With r2SCAN, we obtain for KNbMoN4 (I-4) a crystal density of 3.31 g cm⁻³ and a cohesive energy of 5.26 eV/atom.

Calculations on orthorhombic PbBeO<sub>2</sub> (Pca2<sub>1</sub>, no. 29) with r2SCAN+rVV10 yield a bulk modulus of 49 GPa.

With r2SCAN+rVV10, we obtain for orthorhombic Tl<sub>5</sub>Nb<sub>2</sub>S<sub>4</sub>Cl<sub>9</sub> (Immm, no. 71) a bulk modulus of 26 GPa.

With rev-vdW-DF2, we obtain for Mg2P2Se6 (R-3) a heat of formation of -0.60 eV/atom.

Calculations on CuCl2 (Fm-3m) with SevenNet-0 (machine-learned potential) (remark: doubtful: it includes the strain energy of another functional's geometry) yield a heat of formation of -0.19 eV/atom. When CuCl2 (C2/m) is measured, the formation enthalpy is -220.1 kJ/mol (298 K).

With PBE, we obtain for hexagonal Ta<sub>3</sub>B<sub>7</sub> (P6/m, no. 175) a heat of formation of -0.63 eV/atom.

Calculations on rhombohedral phosphoryl nitride (R32, no. 155) with PBE yield a mean atomic volume of 14.5 Å³/atom.

Calculations on K3Ag3P2 (R-3m) with HSE06 yield a net magnetic moment μ of 0.00 μB/atom.

Calculations on tetragonal CuAsO<sub>4</sub> (P4<sub>2</sub>/m, no. 84) with r2SCAN yield a heat of formation of -0.91 eV/atom.

Calculations on Mg2CrB6 (P6/mmm) with r2SCAN yield a crystal density of 3.40 g cm⁻³, a cohesive energy of 5.14 eV/atom and a density of states at the Fermi level of 0.23 per eV per atom.

With PBEsol, we obtain for cubic Cu<sub>4</sub>IBr<sub>3</sub> (P-43m, no. 215) (remark: doubtful) a ⟨ε<sub>∞</sub>⟩ of 7.142 and an isotropically averaged refractive index n(λ → ∞) of 2.672.

With r2SCAN+rVV10, we obtain for NbSiSe (P4/nmm) a net transport spin polarization along the majority-spin direction of 0.0 %.

Calculations on orthorhombic RaPb<sub>2</sub>F<sub>6</sub> (Immm, no. 71) with DD-r2SCANH with spin-orbit coupling yield a theoretical E<sub>gap</sub> of 7.09 eV.

With r2SCAN, we obtain for rhombohedral Th<sub>2</sub>CH<sub>3</sub> (R-3m, no. 166) a mean atomic volume of 12.9 Å³/atom.

Calculations on Na3As (Fm-3m) with r2SCAN yield a bulk modulus of 27 GPa. Measurements on Na3As (β) find a bulk modulus of 35.4 GPa.

Calculations on cubic indium monophosphide (F-43m, no. 216) (+1.5% biaxial strain in the (111) plane, other dimensions held) with GFN1-xTB (tight binding) yield a ΔE vs. the undeformed cell of 5.681 meV atom⁻¹ and a mean in-plane stress (negative in compression) of 2.198 GPa.

With r2SCAN, we obtain for Cs2NbVSe6 (Cm) a crystal density of 4.80 g cm⁻³, a formation energy with respect to competing phases of 20 meV atom⁻¹ and a cohesive energy of 3.86 eV/atom.

With r2SCAN, we obtain for antiperovskite La<sub>3</sub>AlN a net magnetic moment μ of 0.00 μB/atom.

With r2SCAN, we obtain for LiZr3Sb5 (P63/mcm) a crystal density of 7.21 g cm⁻³, a cohesive energy of 4.02 eV/atom and a density of states at the Fermi level of 0.21 per eV per atom.

With r2SCAN, we obtain for Ra3Au2 (R-3m) a net magnetic moment μ of 0.00 μB/atom.

With r2SCAN, we obtain for monoclinic LiInI (C2/m, no. 12) a crystal density of 4.59 g cm⁻³, a formation energy with respect to competing phases of 93 meV atom⁻¹, a cohesive energy of 2.58 eV/atom and a density of states at the Fermi level of 0.19 per eV per atom.

Calculations on hexagonal LiNa<sub>2</sub>CuSe<sub>2</sub> (P-6m2, no. 187) with r2SCAN+D3(BJ)-ATM yield a mean atomic volume of 19.3 Å³/atom.

With a hybrid's calculation of manganese's light (HSE06 ΔSCF on r2SCAN+U's structure, scaled to measurement), we obtain for wurtzite MgS (P63mc) an emission energy E<sub>em</sub> of Mn²⁺ of 2.22 eV.

With PBEsol, we obtain for VZn3 (Pm-3m) (at 8 GPa) a density of states N(E) averaged over approximately E<sub>F</sub> ± 0.2 eV of 0.445 states/eV per atom, a mean Fermi velocity ⟨v<sub>F</sub>⟩ of 3.899 10⁵ m/s, a G<sub>H</sub> of 88.30 GPa, a polycrystalline Young's modulus (Hill) of 226.2 GPa, a c<sub>11</sub> of 248.7 GPa and a c<sub>12</sub> of 133.6 GPa.

Calculations on Zr3Ti3WSb2 (P-62m) with r2SCAN yield a mean atomic volume of 20.2 Å³/atom.

Calculations on cubic dilithium sulfide (Fm-3m, no. 225) (on the lattice of Li2Se) with HSE06@PBE yield a theoretical E<sub>gap</sub> of 4.36 eV.

Calculations on CsCl-type CaTl (Pm-3m) with PBEsol yield a density of states N(E) averaged over approximately E<sub>F</sub> ± 0.2 eV of 0.474 states/eV per atom, a mean Fermi velocity ⟨v<sub>F</sub>⟩ of 9.324 10⁵ m/s, a G<sub>H</sub> of 21.85 GPa, a polycrystalline Young's modulus (Hill) of 54.89 GPa, a c<sub>11</sub> of 53.45 GPa and a c<sub>12</sub> of 29.51 GPa.

Calculations on AuInO2 (R-3m) with r2SCAN+rVV10 yield a crystal density of 9.80 g cm⁻³, a formation energy with respect to competing phases of 32 meV atom⁻¹ and a cohesive energy of 4.24 eV/atom.

With r2SCAN, we obtain for hexagonal BaCaPb (P-62m, no. 189) a mean atomic volume of 39.1 Å³/atom.

Calculations on tetragonal CaPd<sub>2</sub>B<sub>2</sub>C (I4/mmm, no. 139) with PBEsol yield a net magnetic moment μ of 0.00 μB/atom.

Calculations on rock-salt NaCl with HSE06@PBE yield a theoretical direct gap E<sub>g</sub>,dir of 6.497 eV. In the lab, it shows a band gap of 8.5 eV (rock-salt, approximate).

Calculations on monoclinic Cs<sub>2</sub>Ag<sub>2</sub>ZnP<sub>2</sub> (C2/m, no. 12) with HSE06 yield a mean atomic volume of 37.2 Å³/atom.